[r²SCAN] orthorhombic magnesium indium gallium oxide MgInGaO4 (Imma): distance to the convex hull = 41 meV atom⁻¹, atomization energy per atom = 4.86 eV atom⁻¹, crystallographic density D_x = 5.74 g/cm³
[r2SCAN+U+rVV10] triclinic C6H18Mn2O16 (P-1): effective DOS N_v (T = 300 K) = 5.1e+20 cm⁻³, energy offset ΔE to the next same-spin valence band = 0.01 eV, depth of the opposite-spin valence-band top below the VBM = 1.48 eV
[DD-RSH-CAM with spin-orbit coupling] BaCrO4 (Pnma), on the r2SCAN structure: calculated bandgap = 6.32 eV; vs observed: band gap = 2.63 eV (powder, UV-visible diffuse reflectance)
[r²SCAN] PdSnS (P213): lattice vibrational free energy at 50 K = 33 meV atom⁻¹, lattice vibrational free energy at 100 K = 30 meV atom⁻¹, lattice vibrational free energy at 200 K = 12 meV atom⁻¹, lattice vibrational free energy at 298 K = -16 meV atom⁻¹, lattice vibrational free energy at 600 K = -145 meV atom⁻¹, lattice vibrational free energy at 1000 K = -375 meV atom⁻¹
[r²SCAN] tetragonal Ca-La-In compound Ca4LaIn5 (P4/mmm): elastic stiffness constant C11 = 52.9 GPa, elastic stiffness constant C12 = 31.1 GPa, elastic stiffness constant C13 = 35.9 GPa, elastic stiffness constant C33 = 50.7 GPa, elastic stiffness constant C44 = 39.2 GPa, elastic stiffness constant C66 = 41.2 GPa
[DFT-LDA] monoclinic lithium neptunium sulfide Li3NpS4 (C2/c): total magnetic moment per atom = 0.25 μB per atom
[r²SCAN] cubic barium niobium sulfide BaNbS3 (Pm-3m): occupation n_5p per Ba atom = 6.0, centroid of the occupied Ba 5p PDOS (E_F = 0) = -13.73 eV, occupation n_4d per Nb atom = 4.1, occupation n_3p per S atom = 4.8, centroid of the occupied S 3p PDOS (E_F = 0) = -3.66 eV
[r²SCAN] trigonal La3Te2S (P-3m1): electrical resistivity at 300 K = 45.0 μΩ cm
[r²SCAN] zinc-blende indium(III) phosphide (F-43m), beryllium substitutional on indium complexed with an indium vacancy (remark: Be_In–v_In(0) can rearrange into a lower defect; the host may rearrange around Be_In–v_In(0); Be_In–v_In can rearrange into a lower defect): (0/-3) thermodynamic transition level above the valence band edge = 0.92 eV
[r2SCAN+U] Fe3NbV2(PO4)6 (R3): distance to the convex hull = 59 meV atom⁻¹, crystallographic density D_x = 3.49 g/cm³
[r2SCAN+rVV10] a-AlLiOx (Al:Li = 80:20) (remark: a learned potential made the glass): harmonic phonon specific heat at 100 K = 0.249 J/(g K), harmonic phonon specific heat at 150 K = 0.439 J/(g K), harmonic phonon specific heat at 200 K = 0.608 J/(g K), harmonic phonon specific heat at 250 K = 0.746 J/(g K), harmonic phonon specific heat at 300 K = 0.855 J/(g K), harmonic phonon specific heat at 400 K = 1.00 J/(g K)
[vdW-DF2] tetragonal titanium tungsten germanide TiWGe (P4/nmm): average DOS within approximately ±0.2 eV of the Fermi level = 0.754 states/eV per atom
[r²SCAN] CuAg7 (Fm-3m): unit cell dimension a = 8.106 Å, crystallographic density D_x = 10.21 g/cm³, ⟨d_NN⟩ = 2.866 Å, distance from silver to the closest atom in its first coordination shell = 2.866 Å, longest Ag bond length in the first coordination shell = 2.866 Å
[r2SCAN + spin-orbit coupling] TeSO5 (P-1), electrons (remark: The electrons are so heavy that they may hop rather than move in bands, which the calculation assumes): S (600 K, doping 1e+18 cm⁻³) = -722 μV/K, S (600 K, doping 1e+19 cm⁻³) = -523 μV/K, S (600 K, doping 1e+20 cm⁻³) = -324 μV/K, S (600 K, doping 1e+21 cm⁻³) = -119 μV/K
[r2SCAN+U] monoclinic sodium cobalt fluoride NaCoF4 (P21/c): distance to the convex hull = 0.0 meV atom⁻¹, crystallographic density D_x = 3.50 g/cm³
[HSE06 + spin-orbit coupling] Zn0.0625Cd0.5625Mg0.375Te/Zn0.3125Cd0.6875Te interface, strained to CdTe (001): conduction-band offset (second layer minus the first layer) = -0.237 eV, valence-band offset (first layer minus the second layer) = -0.296 eV, calculated band gap E_g of the first layer = 1.820 eV, calculated band gap E_g of the second layer = 1.288 eV
[r²SCAN] orthorhombic lithium praseodymium germanide Li4Pr3Ge4 (Immm) (remark: 4f moments left out): total magnetic moment per atom = 0.00 μB per atom
[r2SCAN+rVV10] C10H19N2O5P (P-1): distance to the convex hull = 175 meV atom⁻¹, atomization energy per atom = 4.48 eV atom⁻¹, crystallographic density D_x = 1.52 g/cm³
[r2SCAN+U] orthorhombic barium gadolinium nickel oxide BaGd2NiO5 (Immm), 300 K: lattice thermal conductivity = 2.9 W m⁻¹ K⁻¹, lattice thermal conductivity without isotope scattering = 2.9 W m⁻¹ K⁻¹, κ_lat (grain size 100 nm) = 2.4 W m⁻¹ K⁻¹, lattice thermal diffusivity (D_lat) = 1.2 mm²/s, ρc_v = 2.49 MJ/(m³ K), heat-capacity-weighted anharmonic phonon linewidth as a percentage of frequency = 5.1
[r2SCAN+rVV10 with HSE06 band edges] P63/mmc Nb2AlC(10-10) on R-3m BaSiF6(11-20) (remark: this method failed a lab check: a barrier's change between two metals on one substrate): n-type Schottky barrier = 3.08 eV, p-type Schottky barrier = 7.24 eV
[r²SCAN] monoclinic hafnium tin oxide Hf3SnO8 (P2), 600 K: cubic-to-harmonic force ratio in percent at classical thermal displacements = 19, four-phonon share of heat-carrying phonon scattering in per cent = 6, percentage of κ_lat carried by phonon coherences = 10
[r2SCAN + spin-orbit coupling] orthorhombic sodium actinium titanium oxide NaAcTi2O6 (Imm2): spin splitting of the valence band = 6 meV, spin splitting Δ_CB = 0.00 meV
[HSE] tetragonal gadolinium platinum silicide GdPtSi(100) surface (I41md), 8.2 Å thick film: average DOS within approximately ±0.2 eV of the Fermi level = 0.501 states/eV per atom, spin polarisation near the Fermi level = 8.95 %, maximum atom-resolved spin moment = 7.162 μB
[HISS] hexagonal Zr-Ag-Au-Zn compound Zr2AgAuZn2 (P-6m2), pressure: 2.5 GPa: min. optical phonon freq. at Γ (imag. as negative) = 87.79 cm-1